Simulation summary

- Ti3RuOs2 (P-3m1): PET-OMAD-S (machine-learned potential) V/N 14 Å³/atom
- Zr2Cd (I4/mmm, No. 139): DFT (PBEsol) V/N 21 Å³/atom
- BiOF (I4mm, No. 107): DFT (PBE) V/N 16 Å³/atom; vs experimental value: BiOF (P4/nmm): volume = 14.57 Å³/atom (diffraction)
- CsNb2O5F (Cc, No. 9): r2SCAN meta-GGA V/N 16 Å³/atom
- B2AsSb (P-4m2, No. 115), 8 GPa: DFT (PBEsol) V/N 15 Å³/atom
- TaNbS (P4/nmm, No. 129): DFT (PBE) V/N 17 Å³/atom
- β-BaB2O4: r2SCAN meta-GGA V/N 14 Å³/atom; vs experimental value: volume = 13.66 Å³/atom (163 K, diffraction)
- Li2O (Fm-3m), -1.2% biaxial strain in the (111) plane: r2SCAN meta-GGA V/N 8 Å³/atom; vs experimental value: unstrained Li2O (Fm-3m): volume = 8.22 Å³/atom (diffraction)
- RbHfCl3 (P63/mmc): r2SCAN meta-GGA V/N 27 Å³/atom
- Cs5GdS4 (Pmmn): DFT (PBE) V/N 46 Å³/atom
- TiCoCu2 (P4mm, No. 99): DFT (PBEsol) V/N 12 Å³/atom
- CaC2-I, uniaxial [110] strain of +3%: DFT (PBEsol) V/N 16 Å³/atom; vs experimental value: unstrained CaC2 (P-1): volume = 16.32 Å³/atom (diffraction)
- Pd2CuSb (P3m1, No. 156): r2SCAN meta-GGA V/N 17 Å³/atom
- NaCoFeF6 (P312): r²SCAN+U V/N 12 Å³/atom
- ZnGeN2 (R-3m), -2.4% biaxial strain in the (0001) plane: RPBE V/N 10 Å³/atom; vs experimental value: unstrained ZnGeN2 (Pna21): volume = 11.40 Å³/atom (diffraction)
- Zn(OH)2 (Pna2_1, No. 33): r²SCAN+rVV10 V/N 8 Å³/atom; vs experimental value: Zn(OH)2 (P212121): volume = 10.72 Å³/atom (298 K, diffraction)
- Ag(HF2)F2 (C2/m, No. 12): r2SCAN meta-GGA V/N 12 Å³/atom
- L12 ZrAl3 (Pm-3m, No. 221): DFT (PBE) V/N 17 Å³/atom; vs experimental value: ZrAl3 (I4/mmm): volume = 17.28 Å³/atom (diffraction)
- PClF4 (Cmcm): r²SCAN+D4 V/N 16 Å³/atom
- BaCa2RhO5 (Immm): r2SCAN meta-GGA V/N 14 Å³/atom
- Pd3Se (I-42m, No. 121): r²SCAN+rVV10 V/N 16 Å³/atom
- AgSbP14 (Pnma, No. 62): r2SCAN meta-GGA V/N 22 Å³/atom
- La2MgAl2S7 (P-42_1m, No. 113): r2SCAN meta-GGA V/N 25 Å³/atom
- GdMnO4 (P4/nmm, No. 129): r²SCAN+U V/N 11 Å³/atom
- magnesite (MgCO3): PBE+D4 V/N 10 Å³/atom; vs experimental value: volume = 9.30 Å³/atom (diffraction)
- Nb2AlC MAX phase (P63/mmc): DFT (PBE) V/N 15 Å³/atom
- rock-salt LiBr, 15 GPa: DFT (PBE) V/N 15 Å³/atom; vs experimental value: LiBr (Fm-3m) at ambient pressure: volume = 20.81 Å³/atom (diffraction)
- CO2-V: MACE-MPA-0 (machine-learned potential) V/N 8 Å³/atom; vs experimental value: CO2 (Pa-3): volume = 14.82 Å³/atom (150 K, diffraction)
- D022 TiAl3, uniaxial [001] strain of +0.8%: EAM (force field) (remark: doubtful: it relaxed to a cell whose proportions differ from the given one's by over 8%) V/N 17 Å³/atom
- hcp Mg (P63/mmc), +0.5% biaxial strain in the (0001) plane: EAM (force field) V/N 23 Å³/atom; vs experimental value: unstrained Mg (P63/mmc): volume = 23.79 Å³/atom (diffraction)
- K3BF6 (Fm-3m): r²SCAN+rVV10 V/N 13 Å³/atom
- TiRuCN (P3m1, No. 156): PET-OMat-S (machine-learned potential) V/N 10 Å³/atom